Calculated properties

## InNbO4 (space group Cmcm)
r2SCAN meta-GGA results
enthalpy of formation: -2.37 eV/atom

## MgCrF6 (space group R-3)
r2SCAN+rVV10 results
enthalpy of formation: -3.20 eV/atom

## YMgCrS4 (space group Imma)
r2SCAN meta-GGA results
enthalpy of formation: -1.65 eV/atom

## Zr4Ni3Ir (space group Pmm2)
r2SCAN meta-GGA results
enthalpy of formation: -0.58 eV/atom

## La6Au2Zn (space group Immm)
r2SCAN meta-GGA results
enthalpy of formation: -0.44 eV/atom

## Pd3Pb (space group Pm-3m)
HSE06, corrected for spin-orbit coupling results
enthalpy of formation: -0.42 eV/atom
expt.: formation enthalpy = -118.4 kJ/mol (high-temperature direct synthesis calorimetry)

## Mg3Si2GeP6 (space group C2)
HSE06 hybrid DFT results
remark: doubtful: it includes the strain energy of another functional's geometry
enthalpy of formation: -0.38 eV/atom

## TiFeAl2 (space group P4/mmm)
r2SCAN meta-GGA results
enthalpy of formation: -0.32 eV/atom

## Ag4AlF7 (space group C2/m)
r2SCAN meta-GGA results
enthalpy of formation: -2.04 eV/atom

## Sc4ZrRu5 (space group P4/mmm)
r2SCAN meta-GGA results
enthalpy of formation: -0.62 eV/atom

## V7Ni (space group Pm-3)
r2SCAN meta-GGA results
enthalpy of formation: -0.07 eV/atom

## MgPb3S4 (space group P3m1)
HSE06 hybrid DFT results
enthalpy of formation: -0.66 eV/atom

## PbMg4SeTe4 (space group I4/mmm)
HSE06 hybrid DFT results
enthalpy of formation: -0.89 eV/atom

## CsInTe (space group Cmcm)
HSE06 hybrid DFT results
remark: doubtful: it includes the strain energy of another functional's geometry
enthalpy of formation: -0.77 eV/atom

## InCrS3 (space group P2_1/m)
r2SCAN+rVV10 results
enthalpy of formation: -0.84 eV/atom

## Co3PtN (space group Pm-3m)
r2SCAN meta-GGA results
enthalpy of formation: -0.04 eV/atom

## CuBSeS (space group P-4), (2,2) superlattice
SevenNet-0+D3(BJ) (machine-learned potential) results
enthalpy of formation: -0.30 eV/atom

## SrAuP (space group P-6m2)
DFT (PBEsol) results
enthalpy of formation: -0.94 eV/atom

## PaVI6 (space group P-31m)
r2SCAN+U+rVV10 results
enthalpy of formation: -0.99 eV/atom

## NpBr4F (space group I4/m)
r2SCAN+rVV10 results
enthalpy of formation: -1.77 eV/atom

## Sr2Au3Ge (space group R-3m)
MACE-MPA-0 (machine-learned potential) results
enthalpy of formation: -0.54 eV/atom

## SrRhPtSn2 (space group P4/nmm)
r2SCAN meta-GGA results
enthalpy of formation: -0.80 eV/atom

## Ba2SrSc (space group Pmmm)
PET-MAD-S 1.6 (machine-learned potential) results
enthalpy of formation: 0.34 eV/atom

## Ba4N2HI (space group R-3m)
r2SCAN+D3(BJ)-ATM results
enthalpy of formation: -1.05 eV/atom